Formula, Space group, System, Theory, Remark, Result, experimental value
NiTa2Ge, P-1, -, r2SCAN meta-GGA, -, stiffness matrix element C24 6.9 GPa; stiffness matrix element C25 5.3 GPa; stiffness matrix element C26 -17.2 GPa; stiffness matrix element C34 -19.1 GPa; stiffness matrix element C35 -12.8 GPa; stiffness matrix element C36 3.0 GPa, -
CsP7, Pbcm, -, r2SCAN+rVV10, -, B/G 1.62; longitudinal speed of sound 3.49 km/s; transverse speed of sound 2.03 km/s; average acoustic velocity 2.25 km/s; Debye temp. 226 K; theoretical minimum κL 0.48 W/m-K, -
ZnS, P3m1, -, DFT (PBEsol), without LO-TO splitting, highest optical phonon frequency at Γ 339 1/cm, ZnS (F-43m): highest zone-centre phonon 277 cm⁻¹ (Raman scattering at room temperature)
magnesite (MgCO3), R-3c, interstitial Li, r2SCAN with HSE06 band edges, further charges may be stable, unpaired electron number in the q = +1 state 0.00; unpaired electron number in the q = 0 state 1, -
C26H34Cl4NOPPd, P1, -, HSE06 hybrid DFT, -, computed minimum direct band gap 3.67 eV; computed Eg^SOC 3.62 eV, -
Pd2YO4, I41/a, -, r2SCAN meta-GGA, "may be too low, without LO-TO splitting", maximum phonon wavenumber 614 1/cm, -
Hg4TeSe2S (110) surface, I-42m, "outermost layer Hg2TeS, subsurface Hg and, on the other side, outermost layer Hg, subsurface 2 Se", r2SCAN+rVV10, -, mean E_surf 0.31 J/m^2; mean surface stress (fxx + fyy)/2 (tension positive) 0.3 N/m, -
NiGeO3, R3c, -, rigid-ion Morse (force field), not the ground state, lowest zone-center optical phonon frequency (negative if imaginary) 160.6 1/cm, -
C15 V2Ta, Fd-3m, spin-orbit: if heavy, "Eliashberg theory (on r2SCAN's linear response, with PBEsol's spin-orbit correction)", -, "intrinsic coherence length ξ0 12 nm; spread of the SC gap Δ(k) over the FS (r2SCAN, incl. any SOC correction) 39 %; r2SCAN λ⟨ω²⟩ with spin-orbit correction where applied 483 meV²", -
AlGa3Zr3 (001) surface, C2/m, 12.6-Å-thick slab, r2SCAN+D3(BJ)-ATM, doubtful: it includes the strain energy of another functional's geometry, surface energy γ 2.12 J/m^2, -
CuAgAu3, C2/m, -, r2SCAN meta-GGA, -, Fermi-level density of states 0.29 per eV per atom, -
NaSiP, Cmcm, -, r2SCAN meta-GGA, -, average QTAIM charge of Na 0.83 e; average QTAIM charge of Si 0.99 e; average QTAIM charge of P -1.82 e, -